r²SCAN predicts that Hf3TiO8 [P2] has a V/N of 11.7 Å³/atom.
Boltzmann equation in r2SCAN predicts that Ca2LaSbO6 [Pc] (temperature: 300) has a r²SCAN-calculated mean κ_ph at 300 K of 2.22 W/m-K, a lowest directional κ_L at 300 K (r2SCAN, phonon BTE) of 2.13 W/m-K, a max/min LTC anisotropy at 300 K (DFT-r2SCAN + BTE) of 1.07, an average frequency-normalised phonon broadening at 300 K at the r2SCAN level of 3.3 % and an off-diagonal fraction κ_OD/κ_L at 300 K (BTE, r2SCAN) of 21 %.
r²SCAN predicts that LiNiAsO4 [Imma] (element: Li) has an average binding energy of the Li atoms of 4.94 eV per atom, an average open-circuit voltage (OCV) for full lithium removal of 4.94 V, a Li-induced volumetric strain with respect to the empty framework of 8.4 %, an E_hull of the fully Li-depleted phase (that phase excluded from the hull) of 149 meV per atom and a V_avg for complete Li removal of 4.94 V.
r2SCAN+rVV10 predicts that CuHgSI [Pna21] has an electron density-of-states effective mass of 0.25 mₑ, an electron effective mass in the lightest direction of 0.20 mₑ, a largest principal value of the conduction-band effective mass tensor of 0.32 mₑ, an interband spacing to the next-higher band at the electron band edge of 1.05 eV, a valence-band DOS effective mass of 1.71 mₑ and a minimum eigenvalue of the hole effective-mass tensor of 0.75 mₑ.
Experiment gives Nd2O3 (P-3m1) a formation enthalpy of -438 kcal/mol. Experiment gives Nd2O3 (P321) a volume of 15.35 Å³/atom (diffraction). a learned potential, on a structure that the potential relaxed and DFT didn't gives Nd2O3 [Pnma] an equilibrium volume V_0 from ML force field relaxation only (no DFT relaxation) of 14.23 Å³/atom, a formation energy from a machine-learning potential on its own relaxed structure without DFT relaxation of -3.678 eV per atom and an energy relative to competing phases from a machine-learning potential, on a geometry optimized with the potential but not with DFT of 61 meV per atom.
r²SCAN gives CsMoO2F3 [Imma] a magnetic moment of 0.00 μB/atom.
Measurements on CdSe (P63mc) find a volume of 28.05 Å³/atom (diffraction). r²SCAN gives zinc-blende CdSe [F-43m] a V/N of 28.7 Å³/atom.
HSE06 gives CNCl [Pmmn] a calculated minimum direct band gap of 7.20 eV.